Calculated properties

crystal  symmetry  case  theory  surface ionization energy [eV]  measured
MoSn2O6 (0 0 1)  P42/mnm, #136  9.7 Å slab  DFT (PBEsol)  5.93  -
K2MoO3S  C2/m  (001) surface, ending in S over O, from the bulk band edges  DFT (r2SCAN)  6.52  -
InNbO3  R-3, #148  ultrathin sheet, 2-layer  HSE12  4.54  -
orthorhombic germanium monosulfide (1 0 0)  -  Ge-terminated, with S beneath, from the bulk band edges  r2SCAN+rVV10  4.96  GeS (orthorhombic (GeS-type, Pnma)): surface ionisation energy 5.7 eV (photoemission)